Task: estimate the r²SCAN result for fcc Nd (Fm-3m).
Answer: bulk modulus B 33 GPa
As measured, Nd (P63/mmc) has a bulk modulus of 32.7 GPa (298 K, isothermal).

Q: What does r²SCAN give for orthorhombic MnCaO3?
A: The bulk modulus B is 199 GPa.
When MnCaO3 (Pnma) is measured, the bulk modulus is 154.4 GPa (orthorhombic perovskite, powder, energy-dispersive XRD under pressure).

Q: What does SevenNet-0 (machine-learned potential) give for CaFe2Al3 (P4/mmm)?
A: The bulk modulus B is 92 GPa.

Task: estimate the r2SCAN+U result for AgFeSe2O8 (C2/m).
Answer: bulk modulus B 45 GPa

Task: estimate the r²SCAN result for Fe8MnNb3 (R3m).
Answer: bulk modulus B 171 GPa

Task: estimate the r2SCAN+rVV10 result for In3La9C2 (P-3m1).
Answer: bulk modulus B 46 GPa

Task: estimate the r²SCAN result for ordered Hf0.5Zr4.5Zn (P4/mmm).
Answer: bulk modulus B 96 GPa

Task: estimate the r²SCAN result for Sr2PtZn2 (C2/m).
Answer: bulk modulus B 41 GPa

Task: estimate the r²SCAN result for Cu4MgSr (F-43m).
Answer: bulk modulus B 74 GPa

Task: estimate the r²SCAN result for CoTa2Si2 (C2/m).
Answer: bulk modulus B 230 GPa

Task: estimate the rVV10 result for WNb2S4Se2 (Cm).
Answer: bulk modulus B 52 GPa

Task: estimate the r²SCAN result for Ga4Co4Ca3 (I-43m).
Answer: bulk modulus B 75 GPa

Task: estimate the r²SCAN result for Li4HP5O15 (P-1).
Answer: bulk modulus B 53 GPa

Q: What does PBEsol give for Sn6Au3Ni2Pd (P-3m1)?
A: The bulk modulus B is 111 GPa.

Q: What does r²SCAN give for Pd7Sr2 (R-3m)?
A: The bulk modulus B is 109 GPa.

Q: What does r2SCAN+rVV10 give for AlB2-type ScB2?
A: The bulk modulus B is 198 GPa.
Experiment gives it a bulk modulus of 196 GPa (powder, high-pressure X-ray diffraction).